Computed values

Formula  Symmetry  System  lab value  Theory  Remark  Result
K2Be2AmF8  R-3m  -  -  r2SCAN  -  net magnetization 0.54 μB per atom
CsHg2F8  Immm  -  -  r2SCAN  -  bandgap calculated with spin–orbit coupling (SOC) 0.00 eV
NiCu7  Fm-3m, #225  -  -  r2SCAN  -  phonon cutoff energy 33 meV
Ti8Si  C2/c, #15  -  -  r2SCAN  -  site magnetic moment (max.) 0.47 Bohr magnetons; μ0M 0.00 T; abs(P(EF)) 0.00 %; energy advantage of parallel spin alignment over the best alternative arrangement -5 meV per magnetic atom
Föppl-structure dilithium peroxide  -  -  optical gap 3.0 eV (powder, 295 K, UV/Vis diffuse reflectance)  GW (G0W0@r²SCAN)  -  calculated energy band gap 6.14 eV
Y2Mg3Pd2  C2/m  -  -  r2SCAN  -  principal EFG component Vzz at the Y site 1.77 ×10²¹ V/m²; electric field gradient asymmetry η at the yttrium nucleus 0.34; principal EFG component Vzz at the Pd site -8.71 ×10²¹ V/m²; electric field gradient asymmetry η at the palladium nucleus 0.49; unsigned quadrupole coupling constant (QCC) of Pd 139 MHz; maximum palladium nuclear quadrupole resonance (NQR) frequency 40.0 MHz
BeSiAsP  Cc, #9  nickel-for-beryllium substitution, in the growth that favours it most  -  r²SCAN with HSE06 band edges  -  defect formation enthalpy with the Fermi energy at midgap 1.05 eV
yttrium orthoborate  Cmcm, #63  -  -  r2SCAN  -  mean CLTE (100 K) 2.8 ×10⁻⁶ K⁻¹; mean CLTE (200 K) 5.3 ×10⁻⁶ K⁻¹; mean CLTE (300 K) 6.7 ×10⁻⁶ K⁻¹; mean CLTE (400 K) 7.5 ×10⁻⁶ K⁻¹; mean CLTE (500 K) 8.0 ×10⁻⁶ K⁻¹; mean CLTE (700 K) 8.5 ×10⁻⁶ K⁻¹
CaAg2O4  I41/a, #88  at 600 K  -  r2SCAN  -  cutoff frequency for 50% of the phonon heat transport 65 cm⁻¹; cutoff frequency for 90% of the phonon heat transport 158 cm⁻¹
Na3B20  Cmmm, #65  -  -  r2SCAN  -  volume-normalized absorption cross section of a small nanosphere in water (400–700 nm) 2.0 μm²/μm³; volume-normalized absorption cross section of a small nanosphere in water (700–1350 nm) 17 μm²/μm³
Y4CoAg3  P4/mmm, #123  -  -  r2SCAN  metallic, and in good metals electrons carry most of the heat  B/G 2.26; longitudinal sound velocity 4.13 km s⁻¹; shear sound velocity 2.18 km s⁻¹; average speed of sound 2.44 km s⁻¹; Debye temperature θD 256 K; minimum lattice contribution to the thermal conductivity 0.59 W/(m·K)
GeAsP  P21, #4  -  -  r²SCAN+rVV10  -  principal EFG component Vzz at the Ge site 2.60 ×10²¹ V/m²; electric field gradient asymmetry η at the germanium nucleus 0.05; unsigned quadrupole coupling constant (QCC) of Ge 12.3 MHz; maximum germanium nuclear quadrupole resonance (NQR) frequency 2.05 MHz; principal EFG component Vzz at the As site -13.0 ×10²¹ V/m²; electric field gradient asymmetry η at the arsenic nucleus 0.86
Zr4PdPt  Cmmm, #65  -  -  r2SCAN  -  ρλ product along the least favorable axis 17.8 ×10⁻¹⁶ Ω m²
ThOTe (001) on top of InP (100)  -  -  -  r²SCAN+rVV10  -  ideal work of separation (W_sep) 0.57 J/m2; shortest film–substrate distance 3.07 angstrom; dipole potential step across the interface -0.03 eV
Y3Sb2Te  P-3m1, #164  -  -  r²SCAN+rVV10  -  calculated energy band gap 0.00 eV
melt-quenched amorphous Si39.3Zr3O4N53.7  -  -  -  r²SCAN with HSE06's shift  a learned potential made the glass  calculated Tauc gap 3.58 eV; index of refraction at 633 nm 2.091
magnesium fluoroborate  C2/m, #12  -  -  r²SCAN+rVV10  -  constant-volume specific heat capacity at 298 K 0.934 kJ/(kg K)
InGa2  Cmmm, #65  -  -  r2SCAN  -  N(EF) 0.39 per eV per atom
InTeSe  P21/c, #14  -  -  r²SCAN+rVV10  -  distance to the convex hull 105 meV/atom; E_coh 3.01 eV/atom; mass density 5.80 g/cm^3; formation enthalpy with spin-orbit coupling -0.388 eV/atom
Y2NbFeSi2  P-4m2, #115  -  -  r2SCAN  -  Y atomic magnetic moment μ(Y) -0.06 Bohr magnetons; Nb atomic magnetic moment μ(Nb) -0.18 Bohr magnetons; Fe atomic magnetic moment μ(Fe) 2.75 Bohr magnetons
silver tetracyanoborate  P-43m, #215  -2% uniaxial strain along [001]  -  r2SCAN  without LO-TO splitting  ω_max(Γ) 2321 cm⁻¹
Ca3Sn2O7  Cmcm, #63  holes  -  r²SCAN + spin-orbit coupling  -  Seebeck coefficient at 600 K and a carrier concentration of 1e+18 cm⁻³ 751 μV K⁻¹; Seebeck coefficient at 600 K and a carrier concentration of 1e+19 cm⁻³ 552 μV K⁻¹; Seebeck coefficient at 600 K and a carrier concentration of 1e+20 cm⁻³ 356 μV K⁻¹; Seebeck coefficient at 600 K and a carrier concentration of 1e+21 cm⁻³ 172 μV K⁻¹
VMo3Se6Te2  P3m1, #156  -  -  r²SCAN+D3(BJ)  -  DOS within ~0.4 eV of EF 0.122 states/eV per atom; spin polarization around the Fermi energy -20.05 %; maximum atom-resolved spin moment 1.063 Bohr magnetons
Cs2Pr2NpSe6  C2/m, #12  -  -  r²SCAN+rVV10 shifted to the HSE06 gap  4f levels left out  calculated E_onset − Eg 0.21 eV; threshold energy for direct absorption of 10 per micrometer 3.04 eV; direct absorption coefficient at 589 nm 0.00 per μm; photovoltaic efficiency limit of a 0.5 μm film from direct optical transitions 9.1 %
Mn2Fe4Al3Sn3  Imm2, #44  -  -  AM05  -  DOS within ~0.4 eV of EF 0.683 states/eV per atom; spin polarization around the Fermi energy -31.89 %; maximum atom-resolved spin moment 2.480 Bohr magnetons
Na2UB2O7  C2/c  -  -  r2SCAN  -  distance to the convex hull 0.0 meV/atom; E_coh 6.09 eV/atom; mass density 4.66 g/cm^3; formation enthalpy with spin-orbit coupling -2.777 eV/atom
Ca4N2HBr  R-3m  -  -  PBEsol+D3  -  heat of formation -1.54 eV/atom
BaMo6Te3S3  P-6, #174  -  -  r²SCAN+rVV10  -  reflectance at 450 nm 43 %; reflectance at 550 nm 43 %; reflectance at 633 nm 41 %; reflectance at 650 nm 40 %
TaMoN/c-BN (001) interface  -  -  -  r²SCAN with HSE06 band edges  this method failed its lab check  φBn 2.31 eV; φBp 3.47 eV
KYGeS4  P21, #4  -  -  r2SCAN  -  bulk elastic modulus 26 GPa
Cs2KCa2Br7  I4/mmm, #139  -  -  r2SCAN  -  r2SCAN Eg w/o SOC 4.94 eV
Ba7Sr5  C2/m  -  -  r2SCAN  -  bulk elastic modulus 9 GPa